Simulation summary

r²SCAN shifted to the HSE06 gap + spin-orbit coupling run on orthorhombic barium uranate (Pbcm, #57) finished: refractive index for 589 nm light polarised parallel to the a-axis = 2.05, real part of the refractive index for E ∥ b at 589 nm = 2.01, real part of the refractive index for E ∥ c at 589 nm = 2.02
r²SCAN+rVV10 run on K2PdCl4 (111) [P4/mmm] covered by ScGe2 (001) [Cmcm] finished: shortest interatomic distance across the interface = 2.35 Å, interface dipole Δ = -1.79 eV
HSE06 run on NiAs-type titanium monotelluride finished: density of states within about 0.2 eV of the Fermi energy = 0.423 states/eV per atom, average band velocity magnitude at EF = 2.741 10⁵ m/s
r2SCAN run on half-Heusler FeSbTa finished: energy above hull (E_hull) = 0.0 meV per atom, cohesive energy = 5.24 eV atom⁻¹, density = 11.51 g/cc, formation energy with SOC = -0.183 eV atom⁻¹
r²SCAN + spin-orbit coupling run on triclinic C10H9NO5S (P-1, #2) finished: SOC-induced valence-band spin splitting = 0.00 meV, valence-band spin-splitting strength αv = 0.00 eV Å, CB spin splitting = 0.00 meV, conduction-band spin-splitting coefficient α = 0.00 eV Å
r2SCAN run on monoclinic AsO4V (P21/c, #14) finished: energy above hull (E_hull) = 164 meV per atom, cohesive energy = 4.96 eV atom⁻¹, density = 4.53 g/cc
PBEsol+DMFT at 600 K with a fixed double counting run on rhombohedral Fe6GaN2Rh (R-3m, #166), double counting: fixed, bands: pbesol, kelvin: 600 finished: magnetic-ion character at the poorer band edge in DMFT, set to 0 if gapless or if a wide band determines the gap = 0.00 %, average long-lived magnetic moment of the Fe atoms from DMFT = 1.57 Bohr magnetons
r2SCAN run on calcite-type indium borate finished: Fröhlich α (electrons) = 1.97, electron polaron binding energy Ep = 126 meV, effective mass of the electron polaron = 0.65 m_0, hole–LO-phonon Fröhlich coupling αh = 4.51, hole polaron binding energy = 298 meV, mean LO phonon frequency ωLO = 62 meV
the Boltzmann equation for a metal (r²SCAN, scaled by Ziman's formula, with PBEsol's spin-orbit correction) run on rhombohedral Mo3Nb3SiSn (R3, #146) finished: Ziman resistivity ρe-ph at T = 77 K (r²SCAN plus SOC correction, if any) = 6.68 micro-ohm cm
r2SCAN run on hexagonal HgPdSm (P-62m, #189) finished: resistivity × MFP, worst axis = 23.4 ×10⁻¹⁶ Ω m²
HSE06 + spin-orbit coupling run on orthorhombic As2Rb2Si (Ibam, #72), n-type conduction finished: Seebeck coefficient S at T = 600 K and doping concentration 1e+18 cm⁻³ = -652 μV K⁻¹, Seebeck coefficient S at T = 600 K and doping concentration 1e+19 cm⁻³ = -455 μV K⁻¹, Seebeck coefficient S at T = 600 K and doping concentration 1e+20 cm⁻³ = -266 μV K⁻¹, Seebeck coefficient S at T = 600 K and doping concentration 1e+21 cm⁻³ = -118 μV K⁻¹
r²SCAN, with independent particles run on La2TcFeSi2 (P-4m2) finished: k_film(365 nm) = 2.54, film refractive index at 365 nm = 2.53
r2SCAN run on tetragonal Au5Bi4Cu (I4, #79) finished: intraband plasma frequency = 5.33 eV, √⟨v_F²⟩ = 7.57 ×10⁵ m/s, product of electrical resistivity ρ and carrier mean free path λ = 13.9 ×10⁻¹⁶ Ω m², min. plasma freq. = 4.89 eV, Drude plasma energy (maximum over directions) = 6.10 eV, ρλ along the most favorable axis = 10.9 ×10⁻¹⁶ Ω m²
r2SCAN run on La6FeNiIn2 (I4mm) finished: N_5d(EF) of La in states/(eV·La atom) = 0.81, N_4f(EF) of La in states/(eV·La atom) = 0.13, N_3d(EF) of Fe in states/(eV·Fe atom) = 0.40, N_3d(EF) of Ni in states/(eV·Ni atom) = 0.20, N_5s(EF) of In in states/(eV·In atom) = 0.012, N_5p(EF) of In in states/(eV·In atom) = 1.27
r2SCAN run on GdGaO3 (Pnma), (100) surface, ending in 2 O over Gd finished: vertical relaxation of surface oxygen (negative towards the centre of the slab) = -0.21 Å
r²SCAN + spin-orbit coupling run on monticellite (CaMgSiO4) (Pnma), electrons finished: Seebeck coefficient S at T = 600 K and doping concentration 1e+18 cm⁻³ = -486 μV K⁻¹, Seebeck coefficient S at T = 600 K and doping concentration 1e+19 cm⁻³ = -291 μV K⁻¹, Seebeck coefficient S at T = 600 K and doping concentration 1e+20 cm⁻³ = -120 μV K⁻¹
PBEsol run on tetragonal scheelite bismuth vanadate, (001) biaxial strain, ε = +1.6% finished: computed band gap = 2.10 eV
r2SCAN run on orthorhombic B3CaGaO7 (Cmme, #67), calculated at 600 K finished: intragranular κ_lat along the a axis (grain size 100 nm) = 4.1 W/mK, single-grain lattice thermal conductivity κl (b axis, 100 nm grain) = 5.1 W/mK, κL ∥ c (within one 100 nm grain) = 3.1 W/mK
PBEsol+DMFT run on tetragonal AlTi2W (P42/mmc, #131) finished: maximum long-time d-shell magnetic moment in the paramagnetic phase = 0.277 Bohr magnetons, instantaneous d-shell moment (maximum over sites) = 1.647 Bohr magnetons, QP mass enhancement = 1.215
r²SCAN+U run on monoclinic MgO6VY2 (C2/m, #12) finished: bulk modulus divided by modulus of rigidity = 2.09, vl = 7.10 km/s, transverse wave speed cT = 3.84 km/s, average sound velocity = 4.29 km/s, Debye temperature θD = 571 K, theoretical minimum κL = 1.6 W/mK
r2SCAN run on monoclinic CoLa8Pd2 (C2/m, #12) finished: N_5d(EF) of La in states/(eV·La atom) = 0.86, N_4f(EF) of La in states/(eV·La atom) = 0.088, N_3d(EF) of Co in states/(eV·Co atom) = 0.22, N_4d(EF) of Pd in states/(eV·Pd atom) = 0.088
r²SCAN+rVV10 run on monoclinic HfMnTe4 (P2/m, #10) finished: Mn-site Vzz = 1.78 ×10²¹ V/m², quadrupole asymmetry parameter for manganese = 0.25, abs(CQ) for Mn = 14.2 MHz, highest zero-field quadrupole resonance frequency of the Mn nuclei = 4.21 MHz, Hf-site Vzz = -7.35 ×10²¹ V/m², quadrupole asymmetry parameter for hafnium = 0.94
SG4 run on monoclinic AgPt3 (C2/m, #12), neutral interstitial O atom (O_i), 36 atoms per supercell finished: density of states within about 0.4 eV of the Fermi energy = 1.045 states/eV per atom
r2SCAN run on tetragonal lanthanum copper oxysulfide (P4/nmm, #129) finished: formation enthalpy = -2.27 eV atom⁻¹
r2SCAN run on tetragonal CaCuF4 (I4/mcm, #140), (100)-oriented surface, terminated by 2 F, with CaCu beneath finished: offset of occupied surface levels above the VB edge = 0.20 eV, isotropic part of the surface stress tensor (positive for tension) = 0.3 N/m
HSE06 + spin-orbit coupling run on half-Heusler TiNiSn (F-43m) finished: intrinsic S at T = 300 K (DOS scattering model) = -833 μV K⁻¹, intrinsic S at T = 600 K (DOS scattering model) = -412 μV K⁻¹, intrinsic S at T = 900 K (DOS scattering model) = -274 μV K⁻¹
LC-ωPBE run on trigonal HgS3Te3Zn5 (P3m1, #156) finished: computed largest energy gap near the Fermi level = 4.931 eV, computed energy gap between occupied and unoccupied states = 4.931 eV
r²SCAN+rVV10 run on orthorhombic CuRa2S5U (Cmc21, #36) finished: energy above hull (E_hull) = 22 meV per atom, cohesive energy = 4.96 eV atom⁻¹, density = 6.29 g/cc, formation energy with SOC = -1.758 eV atom⁻¹
HSE06 run on monoclinic BiKP2S6 (P21, #4) finished: computed minimum direct energy gap = 3.16 eV, computed SOC-corrected band gap = 2.32 eV, computed smallest direct gap including spin–orbit coupling (SOC) = 2.52 eV; vs measured: optical gap 2.3 eV (give or take 0.1, at room temperature, by diffuse reflectance, on a powder)
r2SCAN run on tetragonal Co4NbTi5 (P4/mmm, #123) finished: interband imaginary permittivity ε″ at 3 eV = 25, interband imaginary permittivity ε″ at 5 eV = 9.2
r²SCAN+rVV10 shifted to the HSE06 gap run on monoclinic Ag2F7Si (C2/c, #15) finished: long-wavelength limit of the optical refractive index n∞ = 2.24, high-frequency dielectric constant ε∞ = 5.00, refractive index at 589 nm = 1.42, double refraction at long wavelengths = 0.914, optical anisotropy Δn (589 nm) = 1.093, photon energy at which the direct absorption coefficient reaches 1 μm⁻¹ = 1.34 eV
Meep, on r²SCAN+rVV10 with the gap of HSE06 run on trigonal Ge2Sc2Se5 (P-3m1, #164) finished: wire-grid polarisation extinction ratio for 365 nm light = 41.4 dB, TM transmittance of the wire-grid polarizer at 365 nm = 64 %